DFT results

With r2SCAN, we obtain for ZrIrPtCu in Pmmm a ρλ product along the least favorable axis of 32.0 ×10⁻¹⁶ Ω m².
With r²SCAN+rVV10, we obtain for monolayer ZrSe2 on AuAl2(111) a work of separation without relaxation of 0.836 J/m2, an equilibrium interlayer distance d$_{eq}$ of 2.39 Å and a contact work function of 4.507 eV.
With r2SCAN, we obtain for Sr2CuZn4Ga3 in P-4m2 a wavelength of the reflectance dip of 600 nm and a reflectivity at the dip of 61 %.
Calculations on a B dopant on an O site in cubic Y$_{2}$O$_{3}$ (at the allowed chemical potentials that minimize its formation energy) with r²SCAN with HSE06 band edges (remark: further charges may be stable) yield an E$_{f}$(q = +3, E$_{F}$ = E$_{VBM}$) of -7.93 eV, an E$_{f}$(q = +2, E$_{F}$ = E$_{VBM}$) of -4.47 eV, an E$_{f}$(q = +1, E$_{F}$ = E$_{VBM}$) of -0.15 eV, an E$_{f}$(q = 0, E$_{F}$ = E$_{VBM}$) of 3.79 eV, an E$_{f}$(q = -1, E$_{F}$ = E$_{VBM}$) of 8.21 eV and an E$_{f}$(q = -2, E$_{F}$ = E$_{VBM}$) of 13.42 eV.
Calculations on glassy silicon-arsenic-tellurium (27 at.% Si, 20 at.% As and 53 at.% Te) with r²SCAN+rVV10 (remark: a learned potential made the glass) yield a mean Born effective charge (BEC) on arsenic atoms of -0.01 e, a mean Born effective charge (BEC) on silicon atoms of 1.66 e and a mean Born effective charge (BEC) on tellurium atoms of -0.82 e.
Calculations on NH$_{4}$YbP$_{2}$O$_{7}$ in P2$_{1}$/c with r2SCAN yield an effective density of states at the valence band edge at 300 K of 7.6e+20 cm^-3, a separation of the two highest valence bands in the VBM spin channel of 0.00 eV and a magnitude of the VBM offset between spin channels of 0.36 eV.
With r²SCANh, of the electrons alone, at long wavelengths, we obtain for ordered Hg$_{0.5}$Zn$_{0.5}$S in I$\bar{4}$2d a linear birefringence of 0.034 and an index of refraction (n) of 2.545.
Calculations on Fe$_{2}$Ni$_{6}$Cu in C2/m with r2SCAN yield an elastic shear modulus of 89.1 GPa, a modulus of elasticity of 233 GPa, a Poisson ratio (ν) of 0.31, a ρ of 8.93 g/cm³, a bulk modulus (K) of 204 GPa and an elastic anisotropy (universal index) of 1.3.
With r²SCAN+SOC, we obtain for TiCr2Ni9 in P4/mmm a net spin magnetization of 0.39 T.
Calculations on CuFeCrTe$_{4}$ in P4$_{1}$22 with r2SCAN yield a net spin moment of 0.58 μB per atom.
With r²SCAN+rVV10 shifted to the HSE06 gap, we obtain for C$_{8}$H$_{5}$ClN$_{4}$ in P$\bar{1}$ a long-wavelength limit of the optical refractive index n$_{∞}$ of 1.84, an ε$_{inf}$ of 3.38, a refractive index at 589 nm of 1.90, a long-wavelength birefringence of 0.573, an optical birefringence at 589 nm of 0.656 and an Abbe coefficient of 18.
With r2SCAN, we obtain for V$_{2}$WZn in P4/mmm an absolute local spin moment on V including SOC of 0.92 μB.
Calculations on HgPu$_{2}$F$_{7}$ in P$\bar{1}$ with r²SCAN+U yield an average QTAIM atomic volume of Hg of 44.1 Å3, an average QTAIM atomic volume of Pu of 17.4 Å3 and an average QTAIM atomic volume of F of 16.1 Å3.
Calculations on a (10-10) film of CrIr$_{5}$ (thickness ≈ 12 Å, indexed as {11-20} in the underlying hexagonal cell, Rh substituted for the outermost Ir) with HSE12s yield a calculated E$_{gap}$ of 0.00 eV.
With r2SCAN, we obtain for CaRh$_{2}$P$_{2}$ in I4/mmm a number of electrons in occupied 4d states per Rh atom of 8.4, a centroid of the occupied Rh 4d PDOS (E$_{F}$ = 0) of -3.46 eV, a number of electrons in occupied 3p states per P atom of 3.7 and a centroid of the occupied P 3p PDOS (E$_{F}$ = 0) of -5.25 eV.
Calculations on PtSnS4 in C2/m with r²SCAN+rVV10 yield an rms displacement of Pt along the a axis at 298 K of 0.082 Å, a Pt rms displacement from equilibrium along b, ⟨u_b²⟩^(1/2), at 298 K of 0.059 Å, a √⟨u_c²⟩ of Pt at 298 K of 0.062 Å, an rms displacement of Sn along the a axis at 298 K of 0.116 Å, a Sn rms displacement from equilibrium along b, ⟨u_b²⟩^(1/2), at 298 K of 0.070 Å and a √⟨u_c²⟩ of Sn at 298 K of 0.071 Å.
Calculations on Ga$_{2}$Te$_{5}$ in I4/m (+3% [100] uniaxial strain, lateral dimensions fixed) with PBEsol yield a calculated lowest direct bandgap of 0.827 eV. In the lab, Ga2Te5 (I4/m) shows a smallest direct gap of 1.36 eV (film, optical absorption corrected for scattering).
With r2SCAN, we obtain for Ta$_{2}$Nb$_{5}$Au in I4/mmm an average QTAIM atomic volume of Ta of 18.4 Å3, an average QTAIM atomic volume of Nb of 16.6 Å3 and an average QTAIM atomic volume of Au of 22.2 Å3.
Calculations on tetragonal ZnCN$_{2}$(100) on a tetragonal Pb$_{2}$ZrTiO$_{6}$(100) [perovskite (110)] substrate with r²SCAN+rVV10 with HSE06 band edges yield a valence band offset ΔE$_{v}$ (positive if lower in Pb$_{2}$ZrTiO$_{6}$) of -0.782 eV.
Calculations on Co5Ni2In11 in P1 (double counting: fixed, bands: pbesol, kelvin: 600) with PBEsol+DMFT at 600 K with a fixed double counting, paramagnetic yield a DMFT bandgap E$_{g}$ in the PM phase of 0.0 eV, a DMFT mass enhancement of 1.77, a DMFT Sommerfeld coefficient per mole of formula units of 79.9 mJ/(mol K²), a maximum persistent local moment μ$_{loc}$ (one Cartesian component, paramagnetic DMFT) of 0.72 μB and a largest unscreened (instantaneous) local moment along one axis within DMFT of 1.52 μB.
Calculations on TiNb$_{2}$Ga in P4/mmm with PET-OMat-S (machine-learned potential) (remark: without LO-TO splitting) yield a maximum zone-center phonon frequency (no LO-TO splitting) of 266 1/cm.
With PBEsol+DMFT, we obtain for a Mo dopant on a Se site (site 1 of 2) in ε-InSe (on 1 of 16 sublattice sites) a largest long-lived d-shell local moment in the paramagnetic state of 3.707 μB and a largest equal-time local magnetic moment of any d shell of 3.867 μB.
Calculations on Na$_{3}$Sr$_{3}$GaAs$_{4}$ in P6$_{3}$mc with HSE06 yield a calculated E$_{gap}$ of 1.07 eV.
Calculations on p-type conduction in RhNaRb2F6 in Fm-3m with r²SCAN+SOC (remark: The holes are so heavy that they may hop rather than move in bands, which the calculation assumes) yield an absolute Seebeck coefficient S(T = 300 K) at doping level N = 1e+18 cm⁻³ of 812 μV/K, an absolute Seebeck coefficient S(T = 300 K) at doping level N = 1e+19 cm⁻³ of 614 μV/K, an absolute Seebeck coefficient S(T = 300 K) at doping level N = 1e+20 cm⁻³ of 415 μV/K and an absolute Seebeck coefficient S(T = 300 K) at doping level N = 1e+21 cm⁻³ of 213 μV/K.